DFT results

According to v2-sregTM, RuCuAl3 [I4mm] has an electronic density of states near the Fermi level (within about 0.2 eV) of 0.237 states/eV per atom. According to LDA, Cr₃Pd₂ [I4/mmm, #139] has an electronic density of states near the Fermi level (within about 0.2 eV) of 0.991 states/eV per atom. At the vdW-DF3-opt1 level, ordered Sn₀.₁₂₅Si₀.₈₇₅ [P3m1, #156] shows an electronic density of states near the Fermi level (within about 0.2 eV) of 0.096 states/eV per atom. According to PBEsol, Zr₃Rh₂Ga₄ [P-6, #174] (under 4 GPa pressure) has an electronic density of states near the Fermi level (within about 0.2 eV) of 0.343 states/eV per atom. According to r2SCAN, TiTa₇ [P4/mmm, #123] ([001] axis strained by +2%, remaining dimensions unchanged) has an electronic density of states near the Fermi level (within about 0.2 eV) of 1.488 states/eV per atom, a strain-induced change in total energy of 5.342 meV atom⁻¹ and an applied uniaxial stress (σ > 0 for tension) of 4.620 GPa. At the WC level, CoPt₂ [I4/mmm, #139] shows an electronic density of states near the Fermi level (within about 0.2 eV) of 0.911 states/eV per atom, a mean carrier speed at the Fermi energy of 4.360 10⁵ m/s, a near-EF spin polarization of -51.36 % and a largest single-site spin moment (m_max) of 2.041 μ_B. According to r2SCAN+rVV10, PbCdSn₂Sb₄ [I-4, #82] ((001) plane strained biaxially by +1.6%) has an electronic density of states near the Fermi level (within about 0.2 eV) of 0.304 states/eV per atom, a strain-induced change in total energy of 1.426 meV atom⁻¹ and a direction-averaged in-plane stress σip (positive for tension) of 0.372 GPa. According to optB86b-vdW, Y₂LuAlO [P4/mmm, #123] (under 10 GPa pressure) has an electronic density of states near the Fermi level (within about 0.2 eV) of 0.508 states/eV per atom. At the rSCAN level, Ti₃CrAl₂C₂ [P3m1, #156] (remark: doubtful: the average over energy may be far from the value at the Fermi level itself, and can even change the other way) shows an electronic density of states near the Fermi level (within about 0.2 eV) of 0.425 states/eV per atom. When unstrained TaCo2Al (Fm-3m) is measured, the ordered moment is 0.75 μB (for Co). According to r2SCAN, TaCo₂Al [Fm-3m, #225] ([110] axis strained by -2.25%, remaining dimensions unchanged) has an electronic density of states near the Fermi level (within about 0.2 eV) of 0.204 states/eV per atom, a mean carrier speed at the Fermi energy of 4.913 10⁵ m/s, a near-EF spin polarization of 100 %, a largest single-site spin moment (m_max) of 1.153 μ_B, a strain-induced change in total energy of 8.289 meV atom⁻¹ and an applied uniaxial stress (σ > 0 for tension) of -9.336 GPa. According to WC, Ga₂AlPSb₂ [P3m1, #156] ((10-10) plane strained biaxially by +1%) has an electronic density of states near the Fermi level (within about 0.2 eV) of 0.043 states/eV per atom. At the mBEEF level, UReB₃ [P6₃/mmc, #194] ((0001) plane strained biaxially by +2.4%) shows an electronic density of states near the Fermi level (within about 0.2 eV) of 0.777 states/eV per atom, a strain-induced change in total energy of 25.07 meV atom⁻¹ and a direction-averaged in-plane stress σip (positive for tension) of 14.62 GPa. At the PBEsol level, NpAu₂Si₂ [I4/mmm, #139] shows an electronic density of states near the Fermi level (within about 0.2 eV) of 1.698 states/eV per atom, a near-EF spin polarization of 85.63 % and a largest single-site spin moment (m_max) of 3.757 μ_B. According to PBEsol, Ir₂CoZn (110) [P4mm, #99] (film thickness 3.8 Å) has an electronic density of states near the Fermi level (within about 0.2 eV) of 1.514 states/eV per atom, a near-EF spin polarization of -21.26 % and a largest single-site spin moment (m_max) of 1.631 μ_B. According to HSE06, Cd₂Sn₂ZnSe₅ [R3m, #160] (under 4.5 GPa pressure) has an electronic density of states near the Fermi level (within about 0.2 eV) of 0.056 states/eV per atom. According to r2SCAN+rVV10, Nb₅Ge [P-62m, #189] has an electronic density of states near the Fermi level (within about 0.2 eV) of 0.837 states/eV per atom. According to HSE06, a (110)-oriented slab of Sc₃Pd₂Zn (thickness ≈ 9 Å, Ni substituted for the outermost Pd) has an electronic density of states near the Fermi level (within about 0.2 eV) of 0.553 states/eV per atom. According to GAM, Ge₄SiC [P3m1, #156] (under 10 GPa pressure) has an electronic density of states near the Fermi level (within about 0.2 eV) of 0.132 states/eV per atom. According to PBEsol, Nb₈Pb [I4/mmm, #139] has an electronic density of states near the Fermi level (within about 0.2 eV) of 1.110 states/eV per atom, a Hill shear modulus of 39.56 GPa, a Hill-averaged Young's modulus of 109.9 GPa, a C11 of 198.5 GPa, a C12 of 154.5 GPa and a C13 of 135.7 GPa. At the PBEsol level, Ag₄In₃ [I4/mmm, #139] (under 5 GPa pressure) (remark: doubtful) shows an electronic density of states near the Fermi level (within about 0.2 eV) of 0.261 states/eV per atom. In the lab, VFe (CsCl type, ordered, Pm-3m) shows an ordered moment of 1.14 μB (for Fe, approximate, derived from sublattice moments of 80% ordered sample). At the PBEsol level, VFe [P2₁/m, #11] (remark: not the ground state) shows an electronic density of states near the Fermi level (within about 0.2 eV) of 1.077 states/eV per atom, a mean carrier speed at the Fermi energy of 2.970 10⁵ m/s, a near-EF spin polarization of 26.45 % and a largest single-site spin moment (m_max) of 1.292 μ_B. According to PBEsol, AuSbSe [C2/m] (at 2 GPa) has an electronic density of states near the Fermi level (within about 0.2 eV) of 0.301 states/eV per atom. According to LDA, a nanosheet of TaMoSe₄ [Pm, #6] (layer count 2) has an electronic density of states near the Fermi level (within about 0.2 eV) of 0.570 states/eV per atom. According to r2SCAN+rVV10, Ru₄NiAl₅ [C2/m, #12] (ε_[010] = -1.5%, uniaxial) has an electronic density of states near the Fermi level (within about 0.2 eV) of 0.438 states/eV per atom, a strain-induced change in total energy of 2.964 meV atom⁻¹ and an applied uniaxial stress (σ > 0 for tension) of -4.904 GPa. At the r2SCAN level, NaTiS₂ [P-3m1, #164] shows an electronic density of states near the Fermi level (within about 0.2 eV) of 0.644 states/eV per atom, a mean carrier speed at the Fermi energy of 3.000 10⁵ m/s, a Hill shear modulus of 43.34 GPa, a Hill-averaged Young's modulus of 107.0 GPa, a C11 of 133.2 GPa and a C12 of 38.60 GPa. At the rMS-RPBEl level, UNi4Al [F-43m] shows an electronic density of states near the Fermi level (within about 0.2 eV) of 1.465 states/eV per atom. At the LDA level, InGe₂Te₃ [P-3m1, #164] (constrained to the InSn₂Te₃ lattice) shows an electronic density of states near the Fermi level (within about 0.2 eV) of 0.458 states/eV per atom. According to PBEsol, MnNi₃Ga₂ [P-3m1, #164] ((0001) plane strained biaxially by +0.75%) has an electronic density of states near the Fermi level (within about 0.2 eV) of 0.599 states/eV per atom, a near-EF spin polarization of -26.77 %, a largest single-site spin moment (m_max) of 3.297 μ_B, a strain-induced change in total energy of 1.555 meV atom⁻¹ and a direction-averaged in-plane stress σip (positive for tension) of 2.757 GPa. According to LDA, ScTi₃P₂ [I4mm, #107] has an electronic density of states near the Fermi level (within about 0.2 eV) of 0.812 states/eV per atom. At the AM05 level, Sc₄Ir₃ [R-3m, #166] shows an electronic density of states near the Fermi level (within about 0.2 eV) of 0.593 states/eV per atom. According to AM05, Au₂Pd [I4/mmm, #139] has an electronic density of states near the Fermi level (within about 0.2 eV) of 0.297 states/eV per atom and a mean carrier speed at the Fermi energy of 9.197 10⁵ m/s. According to r2SCAN+rVV10, SnSi₄C₃Ge₂ [Imm2, #44] has an electronic density of states near the Fermi level (within about 0.2 eV) of 0.145 states/eV per atom.